First-principles data

* Cd2SeTe (I-42d, tetragonal): SevenNet-0+D3(BJ) (machine-learned potential) lowest ω_opt(Γ) (< 0 if imaginary) 31.95 cm⁻¹
* Be2GeP4Sn (I-4, tetragonal): PET-OMAD-S (machine-learned potential) lowest ω_opt(Γ) (< 0 if imaginary) 110.1 cm⁻¹
* Ca2CuO3 (Immm, orthorhombic), -1% biaxial strain in the (100) plane: r²SCAN lowest ω_opt(Γ) (< 0 if imaginary) 169.2 cm⁻¹
* Co3GaMg2 (R-3m, rhombohedral), -2% biaxial strain in the (0001) plane: GGA-PBEsol lowest ω_opt(Γ) (< 0 if imaginary) 149.2 cm⁻¹
* HgSSeZn (Cc, monoclinic), +2.4% uniaxial strain along [010], other dimensions held: GGA-PBEsol lowest ω_opt(Γ) (< 0 if imaginary) 34.40 cm⁻¹
* Mn2RuSi (F-43m, cubic): HSE lowest ω_opt(Γ) (< 0 if imaginary) 174.2 cm⁻¹
* AgCs4Cu3 (Pmm2, orthorhombic), +2% biaxial strain in the (001) plane, other dimensions held: r²SCAN lowest ω_opt(Γ) (< 0 if imaginary) 14.04 cm⁻¹
* CdPb4Te5 (C2/m, monoclinic): GFN1-xTB (tight binding) lowest ω_opt(Γ) (< 0 if imaginary) 52.58 cm⁻¹
* GeInTe (R-3m, rhombohedral): rVV10 lowest ω_opt(Γ) (< 0 if imaginary) 30.49 cm⁻¹
* C3Si2Zr (Imm2, orthorhombic), +1.5% uniaxial strain along [010]: HSE lowest ω_opt(Γ) (< 0 if imaginary) 179.0 cm⁻¹
* Al2GaN3 (Imm2, orthorhombic): r²SCAN lowest ω_opt(Γ) (< 0 if imaginary) 220.5 cm⁻¹, mean high-frequency relative permittivity 4.608, polarization-averaged long-wavelength refractive index 2.147; vs experiment: Al2GaN3 (alloy, P63mc): refractive index = 2.174 (film, in the basal plane, prism coupling at 632.8 nm)
* Mo8TaW2 (C2/m, monoclinic): EAM (force field) lowest ω_opt(Γ) (< 0 if imaginary) 126.5 cm⁻¹
* Ca3GeO8Sr3 (C2/m, monoclinic): r²SCAN lowest ω_opt(Γ) (< 0 if imaginary) 76.52 cm⁻¹, mean high-frequency relative permittivity 3.404, polarization-averaged long-wavelength refractive index 1.845
* Ru8W (I4/mmm, tetragonal): MACE-MPA-0 (machine-learned potential) lowest ω_opt(Γ) (< 0 if imaginary) 98.55 cm⁻¹
* AlKO4Zn2 (I-42m, tetragonal): GGA-PBEsol lowest ω_opt(Γ) (< 0 if imaginary) 128.8 cm⁻¹, mean high-frequency relative permittivity 3.841, polarization-averaged long-wavelength refractive index 1.960, optical anisotropy Δn (n_e − n_o) -0.080
* AlCo2Si (Fm-3m, cubic), +1.6% biaxial strain in the (110) plane: GGA-PBEsol lowest ω_opt(Γ) (< 0 if imaginary) 217.6 cm⁻¹